[r2SCAN meta-GGA] K5H3F2 in C2/m: mean Bader charge (K) = 0.82 e, mean Bader charge (H) = -0.77 e, mean Bader charge (F) = -0.88 e
[r²SCAN+rVV10] PtAsS₄ in C2/m, No. 12, absolute temperature 300 K: median speed (heat carriers along the best direction) = 2.6 km/s, median lifetime (heat carriers along the best direction) = 11 ps
[r2SCAN meta-GGA] Cu₂Mn₂O₇ in C2/c, No. 15: Neel temperature = 281 K, mean field temperature = 477 K, Curie Weiss temperature = -379 K, slowest magnon speed = 20 km/s
[r²SCAN+rVV10] ordered Mg₀.₂₅Cd₀.₂₅Zn₀.₅Se (102) surface in I4̄2m, No. 121, top layer MgCdZn₂Se₄, then MgCdZn₂Se₄, from the bulk band edges: surface ionization energy = 6.06 eV
[r²SCAN+U] KCeCu₂F₈ in I422, No. 97: energy above hull = 24 meV/atom, density = 4.39 g/cm³
[r2SCAN meta-GGA] Sc3NiPd2Sn3 in P-62m, 119Sn Mössbauer spectrum: isomer shift against CaSnO3 or SnO2 (Sn) = 1.67 mm/s, quadrupole splitting (Sn) = 0.81 mm/s, field gradient Vzz (Sn) = -8.82 ×10²¹ V/m², field gradient's asymmetry (Sn) = 0.80
[r2SCAN meta-GGA] Pd₈Al₁₇Si₄ in I4₁/a, No. 88: volume = 15.3 Å³ per atom
[r²SCAN+rVV10] Ba6As3P in P21/c: elastic constant (C46) = 0.1 GPa
[r2SCAN meta-GGA] YSc₂ZrAs₄ in P2/m, No. 10: elastic constant (C46) = 20.2 GPa
[HSE06 hybrid DFT] Cs2LiInBr6 in R-3m: calculated least direct gap = 3.42 eV, calculated band gap with spin-orbit coupling = 3.36 eV
[r²SCAN+rVV10] Cs₂PdC₂ in P3̄m1, No. 164: volume = 28.6 Å³ per atom; vs experiment: volume = 29.02 Å³/atom (diffraction)
[r2SCAN meta-GGA] PbSc₂SnO₆ in R3, No. 146: elastic constant C13 = 94.94 GPa, elastic constant C33 = 205.4 GPa, elastic constant C44 = 57.43 GPa, Poisson's ratio (Hill average) = 0.318, longitudinal speed of sound in a polycrystal = 6.002 km/s, transverse speed of sound in a polycrystal = 3.104 km/s
[DD-RSH-CAM] anti-Ruddlesden–Popper Ca₄Bi₂O, fluorine at the oxygen position (F_O): transition level above valence band (+1/0) = 1.55 eV, transition level below conduction band (+1/0) = 0.00 eV
[r2SCAN meta-GGA] RbPd₅Sb₃ in Cmcm, No. 63: bulk modulus = 86 GPa
[r²SCAN+rVV10] Nb₄O₅(100) (P4₂/nmc)/RuSi(110) (P2₁3) stack: shortest distance across = 1.67 Å, interface dipole = -0.976 eV
[strained cells' levels (r²SCAN, without spin-orbit coupling)] Na₂AuAs in Cmcm, No. 63, temperature: 600, bands: hse06, carriers: electrons, doping: 19: electrons' deformation potential = 1.8 eV